Compound & Symmetry & Case & Method & Remark & Result & lab value \\
\hline
Ba-Ca compound BaCa$_{6}$ & C2/m & - & r²SCAN & - & 44 component of the elastic stiffness tensor in Voigt notation 3.5 GPa; 55 component of the elastic stiffness tensor in Voigt notation 13.2 GPa; 66 component of the elastic stiffness tensor in Voigt notation 14.1 GPa; 15 component of the elastic stiffness tensor in Voigt notation 3.6 GPa; 25 component of the elastic stiffness tensor in Voigt notation -2.0 GPa; 35 component of the elastic stiffness tensor in Voigt notation -3.6 GPa & - \\
Ca-Pd-Cu compound Ca$_{2}$Pd$_{3}$Cu & R$\bar{3}$m & - & r²SCAN & - & imaginary part of the interband dielectric function at 3 eV 10; imaginary part of the interband dielectric function at 5 eV 5.1 & - \\
Pt3Ni3GeSi5 & P4mm & - & r²SCAN & - & V/N 13 Å³ per atom & - \\
cadmium zinc telluride CdZn$_{4}$Te$_{5}$ & P3m1 & - & r2SCAN+rVV10 & - & linear pressure coefficient of E$_{g}$ 65.6 meV/GPa; calculated volumetric deformation potential of the energy gap -3.23 eV; calculated logarithmic volume derivative of the minimum direct bandgap -3.23 eV; hydrostatic bulk modulus 49.3 GPa & - \\
TlAgSbBr5 & C2/c & - & r2SCAN+rVV10 & - & antimony 5s band centre (filled states only, valence band top at zero) -7.76 eV; occupation n_5p per Sb atom 2.1; occupation n_4p per Br atom 5.4; bromine 4p band centre (filled states only, valence band top at zero) -2.15 eV & - \\
lanthanum manganese copper germanide LaMnCuGe$_{2}$ & I$\bar{4}$m2 & - & r2SCAN with spin–orbit coupling & - & MAE density -0.39 MJ/m³; magnetic anisotropy energy (MAE) -0.23 meV per magnetic atom; μ₀M_spin 0.49 T & - \\
barium nickel antimonide Ba$_{2}$NiSb$_{2}$ & C2/m & 121Sb Mössbauer spectrum & r2SCAN+rVV10 & - & average isomer shift relative to InSb 0.90 mm/s & - \\
Zn3BN3 & P31c & - & r²SCAN & - & density 4.72 g cm⁻³; ΔE vs. competing phases 79 meV/atom; atomisation energy per atom 3.90 eV atom⁻¹ & - \\
radium zirconium selenide RaZrSe$_{3}$ & P6$_{3}$/mmc & (11$\bar{2}$0)-oriented surface & r2SCAN+rVV10 & - & electron work function 5.2 eV & - \\
cubic Rb2LiSbCl6 & Fm-3m & - & r2SCAN+rVV10 & - & energy above the convex hull 17 meV/atom; atomisation energy per atom 3.20 eV atom⁻¹; density 3.13 g cm⁻³; formation energy E$_{f}$ calculated with spin–orbit coupling (SOC) -1.804 eV atom⁻¹ & - \\
Mg-In-Sn compound Mg$_{4}$InSn & P4/mmm & - & r²SCAN & - & plasma frequency ω$_{p}$ 4.15 eV; rms band velocity at the Fermi level 7.78 ×10⁵ m/s; ρ·λ 23.6 ×10⁻¹⁶ Ω m²; lowest Drude plasma frequency 3.60 eV; max. plasma freq. 4.39 eV; ρλ product along the best axis 21.7 ×10⁻¹⁶ Ω m² & - \\
CsUO$_{3}$Cl & P2$_{1}$/m & - & r²SCAN & - & strongest IR peak position 365 cm^-1; I$_{IR}$ of the strongest band 1254 km/mol; total IR intensity 3557 km/mol; highest polar longitudinal optical phonon frequency 908 cm^-1 & - \\
Ti-Rh-Pt compound Ti$_{3}$Rh$_{2}$Pt & P4/mmm & lattice parameters set to Sc$_{3}$Rh$_{2}$Pt values & PBEsol & - & density of states within about 0.2 eV of the Fermi energy 1.590 states/eV per atom; directionally averaged bare plasma frequency 5.147 eV; in-plane Drude plasma frequency 5.368 eV; Drude plasma frequency for light polarized along c 4.673 eV; orientationally averaged ρλ figure of merit 6.301 10⁻¹⁶ Ω m²; bulk resistivity × MFP, basal plane 5.790 10⁻¹⁶ Ω m² & - \\
copper manganese neptunium sulfide CuMnNpS$_{4}$ & Imma & - & r²SCAN & - & shortest Cu–S bond length 2.33 Å; shortest Mn–S bond length 2.43 Å; shortest Np–S bond length 2.63 Å & - \\
Rb$_{2}$Co(SeO$_{4}$)$_{2}$·6H$_{2}$O Tutton's salt & - & - & r2SCAN+U & - & m(Co) 2.64 Bohr magnetons & - \\
TaNiAl & Amm2 & - & r²SCAN & - & Fermi-level DOS projected onto Ta 5d orbitals (per eV per Ta atom) 1.19; Fermi-level DOS projected onto Ni 3d orbitals (per eV per Ni atom) 0.75; Fermi-level DOS projected onto Al 3p orbitals (per eV per Al atom) 0.19 & - \\
CsAgCl2 & P4/nmm & electrons & r2SCAN with spin–orbit coupling & - & peak thermoelectric power factor per relaxation time at 300 K 2.5 ×10¹⁰ W/(m K² s); peak thermoelectric power factor per relaxation time at 600 K 6.8 ×10¹⁰ W/(m K² s); peak thermoelectric power factor per relaxation time at 900 K 12 ×10¹⁰ W/(m K² s) & - \\
Sb$_{2}$Ti$_{4}$O$_{11}$ & C2/m & - & HSE06 & - & calculated minimum direct band gap 3.654 eV & - \\
MgIn$_{2}$S$_{4}$ (magnesium indium sulfide) & Fd$\bar{3}$m & In$_{S}$ & DD-RSH-CAM & - & transition level (+1/+3) above E$_{v}$ 2.53 eV; transition level (+1/+3) below E$_{c}$ 0.80 eV; transition level (−1/+1) above E$_{v}$ 2.68 eV; transition level (−1/+1) below E$_{c}$ 0.65 eV; double acceptor level (−2/−1) above E$_{v}$ 3.04 eV; double acceptor level (−2/−1) below E$_{c}$ 0.29 eV & - \\
barium neptunium plutonium oxide Ba$_{2}$NpPuO$_{6}$ & C2/m & - & r2SCAN+U & - & energy above the convex hull 1 meV/atom; density 8.31 g cm⁻³ & - \\
AgAl(SeO$_{4}$)$_{2}$ & P$\bar{3}$ & - & HSE06 & - & calculated band gap 4.5 eV & - \\
Ag3In(PO4)2 & C2/m & holes & HSE06 with spin–orbit coupling & - & peak thermoelectric power factor per relaxation time at 300 K 12 ×10¹⁰ W/(m K² s); peak thermoelectric power factor per relaxation time at 600 K 14 ×10¹⁰ W/(m K² s); peak thermoelectric power factor per relaxation time at 900 K 12 ×10¹⁰ W/(m K² s) & - \\
magnesium cadmium telluride MgCdTe$_{2}$ & Pm & - & r2SCAN and r2SCAN+rVV10 & signs depend on the cell's orientation & ionic Pockels coefficient r33 -0.75 pm/V; ionic Pockels coefficient r62 -0.32 pm/V; ionic Pockels coefficient r21 -0.34 pm/V; ionic Pockels coefficient r42 0.23 pm/V; ionic Pockels coefficient r23 0.20 pm/V; ionic Pockels coefficient r11 0.07 pm/V & - \\
V2O5 & Pnma & Si on V's site, site 4c at 0.07 0.25 0.11 & r2SCAN+rVV10 with HSE06 band edges & further charges may be stable & number of unpaired electrons in the +2 charge state 1; number of unpaired electrons in the 0 charge state 1; number of unpaired electrons in the -1 charge state 0.00 & - \\
copper titanium selenide CuTiSe$_{2}$ & P2$_{1}$/m & - & r²SCAN & - & modulus of elasticity in shear 33 GPa; elastic modulus 83 GPa & - \\
Cu2O(SO4) & Pnnm & - & r2SCAN+U & - & formation energy per atom -1.1 eV atom⁻¹ & Cu2O(SO4) (C2/m): formation enthalpy -917 kJ/mol (powder, 298.15 K, HCl solution calorimetry) \\
amorphous Sb32Ge13Te55 & - & - & r2SCAN+rVV10 & a learned potential made the glass & density 5.77 g cm⁻³ & - \\
strontium zirconium oxide Sr$_{6}$ZrO$_{8}$ & Fm$\bar{3}$m & O$_{i}$, in the growth regime where the defect forms most readily & r2SCAN with HSE06 band edges & - & E$_{form}$ (E$_{F}$ at midgap) 1.31 eV & - \\
Ta3B4 & Immm & - & r²SCAN & - & square root of the per-axis mean-square displacement (MSD) of Ta at 298 K 0.043 Å; square root of the per-axis mean-square displacement (MSD) of B at 298 K 0.059 Å & - \\
NiAs-type IrSn & P63/mmc & - & r²SCAN & - & density of states within about 0.2 eV of the Fermi energy 0.363 states/eV per atom; average Fermi velocity 8.381 10⁵ m/s & - \\
GeSiTe$_{2}$ & R3m & - & HSE06 & - & calculated band gap 0.4 eV & - \\
rock-salt strontium sulfide & Fm$\bar{3}$m & - & r2SCAN+rVV10 & - & Bader volume averaged over Sr sites 18.8 Å³; Bader volume averaged over S sites 35.6 Å³ & - \\